Simulation summary

When GdCu$_{4}$Au intermetallic (F$\bar{4}$3m, cubic) is calculated with DFT (r2SCAN), the calculated density is 11.3 g/cm^3.

When the 119Sn Mössbauer effect in SnNaAsSe$_{3}$ (P2$_{1}$/m, monoclinic) is calculated with r2SCAN+rVV10, the Sn IS vs. CaSnO$_{3}$ or SnO$_{2}$ is 3.51 mm/s, the Mössbauer quadrupole splitting of tin is 0.60 mm/s, the tin electric field gradient (V$_{zz}$) is -6.65 ×10²¹ V/m² and the quadrupole asymmetry parameter for tin is 0.71.

We ran hybrid DFT (HSE06) on NbW$_{4}$Mo intermetallic (C2/m, monoclinic) (at 6 GPa) and found that its lowest Γ-point phonon frequency excluding acoustic modes (imaginary reported as negative) is 161.2 cm⁻¹.

We ran DFT (r2SCAN) on rhombohedral Sn2Au4MgLa (R-3m) and found that its bulk resistivity times mean free path along the axis where the product is largest is 27.0 ×10⁻¹⁶ Ω m².

When the gallium oxide Ga$_{2}$O$_{3}$ (R3m, rhombohedral) is calculated with DFT-PBEsol, the cell volume per atom is 10.3 Å³/atom. As measured, Ga2O3 (C2/m) has a volume of 10.44 Å³/atom (273 K, diffraction).

When Hf$_{5}$Zn intermetallic (P4/mmm, tetragonal) is calculated with DFT (r2SCAN), the Hf 5d contribution to N(E$_{F}$) in states per eV per Hf atom is 1.10 and the Zn 3d contribution to N(E$_{F}$) in states per eV per Zn atom is 0.016.

When the zinc manganese gallium sulfide ZnMnGa$_{4}$S$_{8}$ (C2, monoclinic) is calculated with DFT (r2SCAN), the electron effective mass for density of states calculations is 0.35 m0, the conduction band effective density of states N$_{c}$ at 300 K is 5.2e+18 cm^-3, the ΔE to next CB (same spin) is 0.34 eV, the hole effective mass is 4.2 m0, the valence-band density-of-states effective mass is 4.2 m0 and the valence-band effective DOS at 300 K is 2.1e+20 cm^-3.

We ran DFT (r2SCAN) on Sr2AsPF2 (Pm) and found that its cell volume per atom is 20.0 Å³/atom.

When the gallium arsenide GaAs (P4$_{2}$/mnm, tetragonal) is calculated with r2SCAN+rVV10, the ΔH$_{f}$ is -0.35 eV per atom. In the lab, GaAs (zincblende, F-43m) shows a formation enthalpy of -74.1 kJ/mol (298.15 K).

We ran r2SCAN+rVV10 shifted to the HSE06 gap on Re$_{2}$Tl$_{3}$NBr$_{10}$ (I4/mmm, tetragonal) and found that its long-wavelength refractive index is 2.36, its ε$_{inf}$ is 5.59, its real refractive index (589 nm) is 2.62, its long-wavelength birefringence is 0.087, its Δn at 589 nm is 0.037 and its E$_{onset}$ (direct absorption, α = 1/μm) is 1.97 eV.

When the cesium copper fluoride Cs$_{2}$CuF$_{4}$ (Cmce, orthorhombic) is calculated with r2SCAN+U, the local magnetic moment on Cu is 0.78 μ_B.

When Y$_{2}$Pt$_{4}$In$_{3}$Sn intermetallic (P$\bar{4}$m2, tetragonal) is calculated with DFT (r2SCAN), the ε″ (interband, 3 eV) is 11 and the ε″ (interband, 5 eV) is 7.2.